Computed values

At the r2SCAN+U level, Ba3MnSb2O9 in C2/c shows a max. atomic-sphere spin moment m_s of 4.21 μB and an altermagnetic stabilisation energy, min E_other − min E_AM of -12 meV per magnetic atom. Measurements on Ba3MnSb2O9 (C2/c) find an ordered moment of 4.08 μB (for Mn, 2.3 K, powder neutron diffraction).

According to r2SCAN+rVV10, a film of P2_1/c Pt5Se4(001) on Fm-3m Cu(111), lattice match 2 has a work of separation W_sep of 1.99 J m-2, a shortest distance across the interface of 2.37 Å and a contact potential difference V_CPD of 0.488 eV.

According to GFN1-xTB (tight binding), ordered Ga0.5Al0.5P in R3m (under an applied pressure of 4.5 GPa) has a cell volume per atom of 20.7 Å³/atom.

At the HSE06 + spin-orbit coupling level, p-type carriers in barium tungstate (BaWO4) in P2_1/c (remark: The holes are so heavy that they may hop rather than move in bands, which the calculation assumes) shows a Seebeck coefficient α for a doping density of 1e+18/cm³ at 300 K of 656 uV/K, a Seebeck coefficient α for a doping density of 1e+19/cm³ at 300 K of 458 uV/K, a Seebeck coefficient α for a doping density of 1e+20/cm³ at 300 K of 265 uV/K and a Seebeck coefficient α for a doping density of 1e+21/cm³ at 300 K of 102 uV/K.

At the PBEsol level, PtAl4Ge in P4/mmm shows a lowest q = 0 optical phonon frequency ν_opt (minus sign if imaginary) of 105.9 cm-1, a basal-plane resistivity due to electron-phonon scattering at 300 K of 22.07 μΩ cm, a ρ_ph(300 K) along c of 24.03 μΩ cm, an electron-phonon interaction constant lambda of 0.406 and an electronic mean free path ℓ at 300 K of 11.64 nm.

According to r2SCAN+U, Mg2CoO4 in Imma has a maximum local moment m_max of 0.99 μB, a magnetization of 0.00 T and an energy change from FM to the most stable non-FM ordering of -6 meV per magnetic atom.

According to r2SCAN+SOC, Zr3B2 in P4/mbm has a formation energy per atom of -0.49 eV per atom.

At the r²SCAN level, La on Ca's site next to La on Ca's site in CaF2 in Fm-3m (remark: the host may rearrange around La_Ca–La_Ca(-1); the host may rearrange around La_Ca–La_Ca(-2)) shows a (1−/2−) thermodynamic transition level above the valence band edge of 8.28 eV.

According to r²SCAN, indium niobate (InNbO4) in C2/m has a shear modulus μ of 46 GPa and a Young's modulus (Y) of 127 GPa.

At the r2SCAN+U level, ZnV2O4 in I4_1/a (remark: without LO-TO splitting) shows a highest phonon wavenumber at q = 0 (without LO–TO splitting) of 679 cm-1.

According to WC, CaZnIn5 in P4/mmm has a near-Fermi-level density of states (DOS, window half-width ≈ 0.2 eV) of 0.409 states/eV per atom.

At the LDA level, ordered Hf0.5Zr0.5B2 in P6/mmm ((10-10) plane strained biaxially by -3%, remaining dimensions unchanged) shows a near-Fermi-level density of states (DOS, window half-width ≈ 0.2 eV) of 0.096 states/eV per atom, an energy difference ΔE with respect to the unstrained lattice of 40.51 meV/atom and a ⟨σ_∥⟩ (tension positive) of -23.90 GPa.

According to r²SCAN, NdNi2As2 in P4/nmm has an interband part of Im ε(ω) at a photon energy of 3 eV of 11 and an interband part of Im ε(ω) at a photon energy of 5 eV of 8.2.

At the HSE06 level, Ba3Be3As2PH3 in R3 (+1.6% biaxial strain in the (10-10) plane) shows a cell volume per atom of 18.3 Å³/atom.

According to r²SCAN, Ti2Ni3In2 in R-3m has a shear modulus μ of 54.5 GPa, a Young's modulus (Y) of 142 GPa, a Poisson's ratio ν of 0.31, a crystallographic density D_x of 7.59 g cm⁻³, a bulk modulus (K) of 123 GPa and a universal anisotropy factor A_U of 0.08.

At the r2SCAN + spin-orbit coupling level, CsAgCl3 in I4/mmm (remark: The undoped crystal's own electrons and holes change the coefficient by 10 μV/K or more up to 10²¹ per cm³ at 300 K, up to 10²¹ at 600 K and up to 10²¹ at 900 K, and the second set's often at heavier doping and lower temperature too. Those values, of which some even have their sign reversed, hang on the overlap, and on giving electrons and holes the same relaxation time. r2SCAN can close a real gap. HSE06 gives these bands no gap) shows a thermopower of the undoped material at 300 K assuming DOS-proportional scattering of 18 uV/K, a thermopower of the undoped material at 600 K assuming DOS-proportional scattering of 30 uV/K and a thermopower of the undoped material at 900 K assuming DOS-proportional scattering of 32 uV/K.